First-principles data

crystal  space group  system  theory  remark  result  observed
calcium thioaluminate  Fddd  -  r2SCANh  -  calculated least direct gap 4.68 eV; density 2.41 g/cm³; energy above competing phases -49 meV/atom  optical gap 4.83 eV (at 13 K, by optical absorption, on a single crystal)
LiIn(IO3)4  P-1  -  DFT-HSE06  -  calculated least direct gap 4.68 eV; calculated band gap with spin-orbit coupling 4.60 eV; calculated least direct gap with spin-orbit coupling 4.62 eV  band gap 4.27 eV (optical diffuse reflectance)
Li2O  Fm-3m  on the r2SCAN structure  DD-r2SCANH  -  calculated least direct gap 9.36 eV  -
KMnSbI6  P312  -  DFT-HSE06  -  calculated least direct gap 3.04 eV; calculated band gap with spin-orbit coupling 2.65 eV  -
baddeleyite-type titanium dioxide  P21/c  -  DFT-r2SCAN  -  calculated least direct gap 2.77 eV  TiO2 (anatase, I41/amd): smallest direct gap 3.98 eV (experiment quoted from earlier work)
KAgPuS3  P21/m  -  DFT-HSE06  -  calculated least direct gap 1.05 eV  -
Fe3(P2O7)2  P1  -  r2SCAN+U  -  calculated least direct gap 1.00 eV  -
Li7P3S11  P-1  -  DFT-HSE06  -  calculated least direct gap 3.74 eV; calculated band gap with spin-orbit coupling 3.70 eV  -
palladium thorium telluride PdThTe2  P3m1  -  DFT-HSE06  -  calculated least direct gap 1.87 eV; calculated band gap with spin-orbit coupling 1.14 eV  -
hardystonite (Ca2ZnSi2O7)  -  -  DFT-HSE06  -  calculated least direct gap 6.26 eV; calculated band gap with spin-orbit coupling 5.91 eV  -
rubidium silver fluoride Rb2AgF6  I4/mmm  -  DFT-r2SCAN  -  calculated least direct gap 0.60 eV  -
magnesium manganese zirconium sulfide MgMnZrS4  Imma  -  DFT-r2SCAN  -  calculated least direct gap 0.28 eV  -
Rb2SnBr2Cl4  I4/mmm  -  DFT-HSE06  -  calculated least direct gap 3.07 eV; calculated band gap with spin-orbit coupling 2.96 eV; calculated least direct gap with spin-orbit coupling 2.96 eV  -
NaCuIn2Te4  I-4  -  DFT-HSE06  -  calculated least direct gap 1.32 eV; calculated band gap with spin-orbit coupling 1.07 eV; calculated least direct gap with spin-orbit coupling 1.07 eV  -
vanadium(III) fluoride  R-3c  -  DFT-HSE06  -  calculated least direct gap 3.38 eV; density 3.32 g/cm³; energy above competing phases -144 meV/atom  density 3.363 g/cm³ (hexagonal)
SrPbNdCoTi2O9  P3c1  -  DFT-HSE06  4f levels left out  calculated least direct gap 3.76 eV; calculated band gap with spin-orbit coupling 3.62 eV  -
BiRuO4  P21/c  -  DFT-HSE06  -  calculated least direct gap 1.45 eV  -
rubidium hafnium nitride RbHf2N3  P-3m1  -  DFT-HSE06  -  calculated least direct gap 3.37 eV; calculated band gap with spin-orbit coupling 2.51 eV  -
barium bismuth chloride Ba2BiCl  R-3m  -  r2SCAN+rVV10  -  calculated least direct gap 1.09 eV; calculated band gap with spin-orbit coupling 0.50 eV  -
Rb2CdZn2GeTe6  C2/c  -  DFT-HSE06  -  calculated least direct gap 1.29 eV  -
FrTl3Br8  P-3m1  -  DFT-HSE06  -  calculated least direct gap 2.42 eV; calculated band gap with spin-orbit coupling 2.24 eV; calculated least direct gap with spin-orbit coupling 2.24 eV  -
LiHgPS4  I-4  -  DFT-HSE06  -  calculated least direct gap 3.65 eV  -
cubic BAs  F-43m  on the r2SCAN structure  B3LYP  -  calculated least direct gap 4.57 eV  smallest direct gap 4.12 eV (zinc blende, 300 K, spectroscopic ellipsometry)
RbErSbF7  P-1  -  r2SCAN+rVV10  4f levels left out  calculated least direct gap 5.61 eV  -